DFT results

tetragonal Hf4NiCu in P4/mmm by DFT (r2SCAN) → magnetic moment 0.00 μB per atom
monoclinic ScMo2O6 in P21/c by DFT (r2SCAN) (remark: the magnetic order is undecided) → magnetic moment 0.00 μB per atom
triclinic LiPt14TcO16 in P-1 by DFT (r2SCAN) (remark: the magnetic order is undecided) → magnetic moment 0.12 μB per atom
orthorhombic CsPdRhF6 in Imma by DFT (r2SCAN) → magnetic moment 0.00 μB per atom
rhombohedral YV(BO3)2 in R-3 by DFT (r2SCAN) (remark: the magnetic order is undecided) → magnetic moment 0.20 μB per atom
tetragonal TaMnPd6 in P4/mmm by DFT (PBEsol) → magnetic moment 0.56 μB per atom
tetragonal Sr2Zr2Sb2OF2 in I4/mmm by DFT (r2SCAN) → magnetic moment 0.00 μB per atom
tetragonal NdOs2Al2B in P4/mmm by DFT (r2SCAN) → magnetic moment 0.57 μB per atom
Mg4VRh5 in P4/mmm by DFT (r2SCAN) → magnetic moment 0.05 μB per atom
Ti2WMoCo8 in P3m1, +1.8% shear strain between [0001] and [1-100] by DFT (PBEsol) → magnetic moment 0.40 μB per atom
triclinic Li4CrSbPo2O12 in P1 by DFT (r2SCAN) → magnetic moment 0.00 μB per atom
monoclinic Li2Cu2TeO6 in C2/m by DFT (r2SCAN) → magnetic moment 0.00 μB per atom
tetragonal FeRhCu2 in P4/mmm by r2SCAN+SOC → magnetic moment 1.04 μB per atom
tetragonal K2CuZnF6 in P4/mmm by DFT (r2SCAN) → magnetic moment 0.00 μB per atom
hexagonal YFe2C6 in P6/mmm, lattice fixed to that of YFe2O6 by hybrid DFT (HSE06) → magnetic moment 0.80 μB per atom
BiPdPtO6 in P-31c by DFT (r2SCAN) → magnetic moment 0.00 μB per atom
orthorhombic BaV6O11 in Cmcm by r2SCAN+U → magnetic moment 0.56 μB per atom
Y2NiF8 in C2/m, (110) surface, 11.0 Å film by DFT (PBEsol) → magnetic moment 0.18 μB per atom
tetragonal MnAu4 in I4/m, lattice fixed to that of TiAu4 by DFT (PBEsol) → magnetic moment 0.82 μB per atom; vs observed: unstrained MnAu4 (Ni4Mo type, I4/m): saturation moment per atom = 0.83 μB (extrapolated to 0 K)
hexagonal GdI2 in P63/mmc by r2SCAN+rVV10 → magnetic moment 0.00 μB per atom; vs observed: saturation moment per atom = 2.443 μB (powder, magnetisation)
tetragonal Ba2LaFe3O8 in P4/mmm by r2SCAN+U → magnetic moment 0.00 μB per atom
RaPa4O10 in I4/mmm by DFT (r2SCAN) → magnetic moment 0.00 μB per atom
tetragonal La2Ni3MnGa4 in P-4m2 by MS-B86bl → magnetic moment 0.33 μB per atom
Ga2S3 in R-3m by rev-vdW-DF2 → magnetic moment 0.00 μB per atom
orthorhombic CsCu5S3 by r2SCAN+rVV10 → magnetic moment 0.00 μB per atom
orthorhombic CrNiPt3 in Cmcm by DFT (r2SCAN) → magnetic moment 0.00 μB per atom
tetragonal CuHg2BSe4 in I-4 by hybrid DFT (HSE06) → magnetic moment 0.00 μB per atom
tetragonal Li6RuN4 in P42/nmc by DFT (r2SCAN) → magnetic moment 0.00 μB per atom
orthorhombic ScFe4Si2 in Pnnm by DFT (r2SCAN) → magnetic moment 0.00 μB per atom
CsCl-type FeAl, under uniaxial strain of -1% in the [110] direction by r2SCAN+SOC → magnetic moment 0.40 μB per atom
hexagonal Sc3ZrN in P63/mmc by DFT (r2SCAN) → magnetic moment 0.00 μB per atom
cubic BiCu6O8 in Fm-3m by DFT (r2SCAN) → magnetic moment 0.00 μB per atom